First-principles data

Cd2SnSiP4 (I-4) was studied in DFT (PBEsol), where its ΔH_f equals -0.15 eV per atom.
Within MACE-MPA-0 (machine-learned potential), Hf3ZrB2S2 (No. 156) is found to have a ΔH_f of -1.23 eV per atom.
Y4ON3 (No. 12) was studied in r2SCAN meta-GGA, where its ΔH_f equals -2.31 eV per atom.
Within r2SCAN meta-GGA, YTlSnI6 (No. 149) is found to have a ΔH_f of -1.23 eV per atom.
Within r2SCAN meta-GGA, LaPdCu2 (Cmcm) is found to have a ΔH_f of -0.39 eV per atom.
Within rev-vdW-DF2, VW3Se8 (No. 44) is found to have a ΔH_f of -0.58 eV per atom.
CaPt3Al2 (No. 191) was studied in MACE-MPA-0 (machine-learned potential), where its ΔH_f equals -1.03 eV per atom.
Mn2Fe5SiB2 (No. 127) was studied in r2SCAN meta-GGA, where its ΔH_f equals -0.16 eV per atom.
Within r2SCAN meta-GGA, yttrium oxyfluoride (No. 61) is found to have a ΔH_f of -4.19 eV per atom. Experiment gives YOF (R-3m) a formation enthalpy of -1235 kJ/mol (powder, 298 K, oxide melt drop solution calorimetry).
A random solid solution of SiSSe (No. 72) was studied in r²SCAN+rVV10, where its ΔH_f equals -0.61 eV per atom.
Within HSEsol, SrB6 (Pm-3m) is found to have a ΔH_f of -0.48 eV per atom. Experiment gives it a formation enthalpy of -50.4 kcal/mol (298 K).
BaLaPt4Ge4 (Pm) was studied in r2SCAN meta-GGA, where its ΔH_f equals -0.92 eV per atom.
L12 VIr3 was studied in MACE-MPA-0 (machine-learned potential), where its ΔH_f equals -0.47 eV per atom.
Within optB88-vdW, ScTaAg8 (No. 83) is found to have a ΔH_f of 0.04 eV per atom.
SnSb3 (No. 25) was studied in r²SCAN+rVV10, where its ΔH_f equals 0.01 eV per atom.
CaNpZrO6 (No. 163) was studied in r2SCAN meta-GGA, where its ΔH_f equals -3.33 eV per atom.
Within r²SCAN+rVV10, La4BiTe2S (No. 10) is found to have a ΔH_f of -1.83 eV per atom.
Within r²SCAN+SOC, YAu5 (No. 191) is found to have a ΔH_f of -0.42 eV per atom.
Within DFT-LDA, AgHg2InTeSe3 (No. 8) (remark: doubtful: it includes the strain energy of another functional's geometry) is found to have a ΔH_f of -0.24 eV per atom.
Y2NBr2 (P-3m1) was studied in r2SCAN meta-GGA, where its ΔH_f equals -1.97 eV per atom.
Dy3CoAlS7 (No. 173) was studied in r2SCAN meta-GGA, where its ΔH_f equals -1.84 eV per atom.
RhCu3Ag2 (No. 38) was studied in DFT (PBEsol), where its ΔH_f equals 0.14 eV per atom.
ErZn5 (No. 191) was studied in r2SCAN meta-GGA, where its ΔH_f equals -0.37 eV per atom.
Within r2SCAN meta-GGA, NiZr3S6 (No. 163) is found to have a ΔH_f of -1.57 eV per atom.